DFT results

PBEsol+DMFT gives AgNiPd3Sn in R3m a largest paramagnetic-state d-shell local moment at long times of 0.781 μB and a largest equal-time local magnetic moment of any d shell of 1.042 μB.
DFT (PBEsol) predicts that the (100) surface of Hf2TaNbO8 in Cmm2 (10.2 Å film) (remark: doubtful: a label or description may not fit the structure that was computed) has an average DOS within approximately ±0.2 eV of the Fermi level of 0.462 states/eV per atom.
DFT (PBEsol) predicts that Ta2VCo2Cu in C2/m has a lowest ω_opt(Γ) (< 0 if imaginary) of 87.70 1/cm.
hybrid DFT (HSE06) gives the point defect Cᵢ in O₆₆.₆₇Ti₃₃.₃₃ glass (remark: this method failed its lab check; a learned potential made the glass; the carrier often lies away from the defect) a σ of ε(+4/+3) − E_VBM over sites of 0.20 eV.
Experiment gives Ba2WO5 (Pnma) a band gap of 3.9 eV (powder, UV-vis diffuse reflectance). hybrid DFT (HSE06) predicts that Ba2WO5 in Pnma has a calculated E_g^dir of 4.42 eV, a mass per unit volume of 7.28 g/cm^3 and a ΔE vs. competing phases of -21 meV atom⁻¹.
DFT (r2SCAN) predicts that Sr₃(BO₃)As in P6₃/mmc has a shear modulus G of 41 GPa and a Young's modulus of elasticity of 100 GPa.
As measured, AlPO4 (berlinite, P3121) has a refractive index of 1.524 (at 589 nm). HSE06+BSE predicts that low-cristobalite AlPO4 in C2221 has a ground-state direct-exciton binding energy of 1.330 eV and a n(589 nm) with excitonic effects of 1.539.
DFT (r2SCAN) gives La4NbN5 in I4 a mean imaginary dielectric constant ε₂ due to interband transitions at wavelengths of 800 to 2500 nm of 9.4.